{"formula": "Sc2MgPt4Al", "sg": "P4/mmm", "xc": "r²SCAN", "color coordinate L*": 83, "CIELAB red-green coordinate a*": 0.00, "b* (CIELAB color)": 23, "C* value in CIELAB color space": 23}
{"formula": "CuAu-I ordered InGaAs2", "sg": "P-4m2", "case": "Te on As's site next to a vacancy of Ga, an ordered alloy", "xc": "HSE06", "remark": "shallow levels aren't counted", "q_max (most positive stable charge) [e]": -1, "lowest stable charge state [e]": -2}
{"formula": "AgBi2TeO8", "sg": "C2/m", "xc": "r²SCAN", "R(450 nm) [%]": 15, "R(550 nm) [%]": 18, "R(633 nm) [%]": 17, "R(650 nm) [%]": 18}
{"formula": "hafnium zirconate", "sg": "Pc", "case": "gallium–magnesium complex (Ga_Hf–Mg_Hf), chemically ordered alloy", "xc": "HSE06", "remark": "the host may rearrange around Ga_Hf–Mg_Hf(-1)", "total magnetic moment in charge state -1 [Bohr magnetons]": 0}
{"formula": "Na2Cu2MnTe4", "sg": "C2/m", "xc": "r²SCAN", "Bader partial charge averaged over Na sites [e]": 0.86, "Bader partial charge averaged over Cu sites [e]": 0.19, "Bader partial charge averaged over Mn sites [e]": 0.98, "Bader partial charge averaged over Te sites [e]": -0.77}
{"formula": "ZrHfPt", "sg": "P4/nmm", "case": "on the lattice of ZrTiPt", "xc": "HSE06", "softest optical mode frequency at q = 0 (negative if unstable) [cm-1]": 86.10}
{"formula": "P4/mmm FePd(001) on C2/m Gd3BiO3(100)", "xc": "r²SCAN+rVV10", "shortest interfacial contact distance [Å]": 2.24, "interface dipole potential [eV]": 1.82}
{"formula": "Tl2Cu2SeS3", "sg": "C2", "xc": "r²SCAN", "V/N [Å³ per atom]": 23.1}
{"formula": "yavapaiite-type SrGe(PO4)2", "sg": "C2/m", "xc": "HSE06", "calculated minimum direct band gap [eV]": 6.67, "volumetric mass density [g/cc]": 3.92, "energy relative to the most stable decomposition products [meV/atom]": -17}
{"formula": "MgZr2Zn2", "sg": "P4/mbm", "xc": "r²SCAN", "bulk modulus B0 [GPa]": 97}
{"formula": "Nb12RhPt3", "sg": "Pmmm", "xc": "r²SCAN", "imaginary part of the interband dielectric function at 3 eV": 18, "imaginary part of the interband dielectric function at 5 eV": 12}
{"formula": "LiZn2AlSe4", "sg": "I-42m", "xc": "optB88-vdW", "reciprocal of the direction-averaged inverse hole effective mass [mₑ]": 0.447}
{"formula": "Sr5TaN5", "sg": "Pbcm", "xc": "AMSET (on r²SCAN's bands)", "electron mobility (μe) in the PD [cm²/(V s)]": 52.6, "μh (photodiode) [cm²/(V s)]": 1.4}
{"formula": "PdPoI2", "sg": "P21/m", "xc": "r²SCAN+rVV10", "E above hull [meV/atom]": 0.0, "cohesive energy Ec [eV/atom]": 2.75, "volumetric mass density [g/cc]": 7.41, "formation energy per atom including spin-orbit coupling [eV/atom]": -0.260}
{"formula": "HgGaF6", "sg": "P-1", "xc": "r²SCAN", "electron band mass [mₑ]": 4.00}
{"formula": "C40 chromium disilicide", "sg": "P6_222", "case": "-1.5% (0001) biaxial strain", "xc": "HSE06", "V/N [Å³ per atom]": 11.2, "lab value": "unstrained CrSi2 (P6422): volume 12.02 Å³/atom (diffraction)"}
{"formula": "TiTaCrIr", "sg": "F-43m", "xc": "r²SCAN", "number of electrons in occupied 5d states per Ir atom": 7.8, "iridium 5d band centre (filled states only, Fermi level at zero) [eV]": -4.31}
{"formula": "VIrSb", "sg": "F-43m", "case": "2.5 GPa", "xc": "LDA", "remark": "without LO-TO splitting", "top zone-centre optical mode [cm-1]": 222}
{"formula": "Mg2Ge(110)/SnO2(110) heterojunction", "xc": "r²SCAN+rVV10 with HSE06 band edges", "valence band discontinuity ΔEv (positive if higher in Mg2Ge) [eV]": 3.51, "conduction band discontinuity ΔEc (positive if higher in Mg2Ge) [eV]": 1.08}
{"formula": "Sr3GaAl3", "sg": "C2/m", "xc": "r²SCAN", "principal EFG component Vzz at the Ga site [×10²¹ V/m²]": 3.65, "ηQ(Ga)": 0.29, "unsigned quadrupole coupling constant (QCC) of Ga [MHz]": 15.1, "frequency of the uppermost Ga NQR line [MHz]": 7.65}
{"formula": "Li3Ba2NbN4", "sg": "C2/c", "case": "electrons", "xc": "HSE06 + spin-orbit coupling", "Seebeck coefficient at 300 K and a carrier concentration of 1e+18 cm⁻³ [μV K⁻¹]": -670, "Seebeck coefficient at 300 K and a carrier concentration of 1e+19 cm⁻³ [μV K⁻¹]": -472}
{"formula": "InGa2As3", "sg": "Cc", "case": "tin incorporated on the indium sublattice", "xc": "r²SCAN+rVV10 with HSE06 band edges", "charge-state transition level (0/+) referenced to the VBM [eV]": 1.00, "charge-state transition level (0/+) under the CBM [eV]": 0.00}
{"formula": "MgV3O8", "sg": "P2_1/c", "xc": "r²SCAN+U", "net magnetic moment μ [μB per atom]": 0.08}
{"formula": "Sr2Cu2ZrSe5", "sg": "C2/m", "xc": "r²SCAN", "bulk modulus B0 [GPa]": 52}